Calculated properties

Ta2V3C4 (C2/m) by DFT (r2SCAN) -> tantalum electric field gradient (Vzz) -13.4 ×10²¹ V/m², EFG asymmetry parameter η at the Ta site 0.16, unsigned quadrupole coupling constant (QCC) of Ta 1028 MHz, highest NQR transition frequency for Ta 220 MHz
osmium (P63/mmc) by DFT (r2SCAN) -> bulk elastic modulus 431 GPa; vs lab value: bulk modulus = 380 GPa (hcp)
MgSn2O5 (Cmcm), O interstitial (O_i), in the growth regime where the defect forms most readily by r2SCAN with HSE06 band edges -> defect formation energy E^f for a mid-gap Fermi level 2.59 eV
Ca2PF (Pmmn), +3% biaxial strain in the (001) plane by hybrid DFT (HSE06) -> lowest zone-center optical phonon frequency (negative if imaginary) 86.96 1/cm
YFeF6 (Fm-3m) by r2SCAN+U -> theoretical density 3.10 g cm⁻³
Ta2V0.083Mg0.917O6 (P42/mnm), random alloy by r2SCAN+U -> average V–O nearest-neighbor distance 2.11 Å, average Mg–O nearest-neighbor distance 2.10 Å
Sr6GaN5 (P63/mcm) by DFT (r2SCAN) -> specific heat (300 K) 0.403 J/(g K)
Pd2TiIn (Fm-3m) by DFT (r2SCAN) -> shear modulus 30.0 GPa, Young modulus 84.7 GPa, negative ratio of transverse to axial strain 0.41, theoretical density 9.51 g cm⁻³, B 158 GPa, universal anisotropy index A^U 7.8
BaLa2Te4 (Cmcm), As substituting for Te (next to 2 Ba and 2 La), 1 in 16 by hybrid DFT (HSE06) -> a 4.632 Å, length of lattice vector b 15.22 Å, lattice parameter c 15.66 Å, ⟨d⟩ from the doped site to its 4 NNs 3.189 Å, relative variation of the volume per atom -0.791 %
CdI2-type zirconium diselenide by r2SCAN and r2SCAN+rVV10 -> static dielectric constant 40.1
Nb3Te2Br4 (P-1) by r2SCAN+D4 -> formation enthalpy -0.90 eV per atom
zinc-blende silicon carbide, complex formed by Al incorporated on the Si sublattice and B incorporated on the Si sublattice (Al_Si–B_Si) by hybrid DFT (HSE06) -> E_bind for EF at midgap (energy released on pairing) -0.48 eV, E_bind for EF at the CBM (energy released on pairing) -0.48 eV
Au3Zn (P4/mmm) by vdW-DF-cx -> average volume per atom 16.3 Å^3/atom; vs lab value: Au3Zn (Cmce): volume = 16.26 Å³/atom (diffraction)
SrLaInO4 (Pca21), La antisite on the Sr site (La_Sr), in the growth regime where the defect forms most readily by r2SCAN with HSE06 band edges -> ΔEf(q = +1) with the Fermi energy at the VBM -2.62 eV, ΔEf(q = -1) with the Fermi energy at the VBM 5.62 eV
RuTi2O6 (P312) by hybrid DFT (HSE06) -> maximum spin magnetic moment on a single atom 1.444 μB
Ni3PdCu (C2/m) by DFT (r2SCAN) -> bulk resistivity times mean free path along the axis where the product is largest 11.6 ×10⁻¹⁶ Ω m², spin polarisation of the current 66 %
TiPdGe (P-62m) by DFT (r2SCAN) -> Ti 3d partial density of states at the Fermi level per eV per Ti atom 0.74, Pd 4d partial density of states at the Fermi level per eV per Pd atom 0.15, Ge 4s partial density of states at the Fermi level per eV per Ge atom 0.003, Ge 4p partial density of states at the Fermi level per eV per Ge atom 0.15
Al2SnO4F2 (Pnma), T = 600 K by DFT (r2SCAN) -> Λ_median of heat-carrying phonons 17 nm, v_median of heat-carrying phonons 3.3 km s⁻¹, median relaxation time τ of the heat carriers 5.4 ps
1L-ZrNBr/1L-TiNBr by r2SCAN+rVV10 with HSE06 band edges -> CBO (ZrNBr − TiNBr) 0.943 eV
C6Br6 (P21/c) by HSE06+D3 -> calculated Eg 3.60 eV
La2Rh6Sb (C2/m) by DFT (r2SCAN) -> lanthanum electric field gradient (Vzz) 3.25 ×10²¹ V/m², EFG asymmetry parameter η at the La site 0.75, unsigned quadrupole coupling constant (QCC) of La 16.2 MHz, highest NQR transition frequency for La 3.26 MHz, antimony electric field gradient (Vzz) -7.78 ×10²¹ V/m², EFG asymmetry parameter η at the Sb site 0.17
FeRh12B6 (Im-3) by DFT (r2SCAN) -> electronic DOS at the Fermi energy 0.47 per eV per atom
LuCuO3 (P21/c) by r2SCAN+U -> bulk elastic modulus 163 GPa
Rb2KLuI6 (Fm-3m) by r2SCAN+rVV10 -> centre of gravity of the occupied Lu 4f states with respect to the top of the valence band -4.11 eV, number of 5p electrons per iodine atom in filled states 5.5, centre of gravity of the occupied I 5p states with respect to the top of the valence band -1.16 eV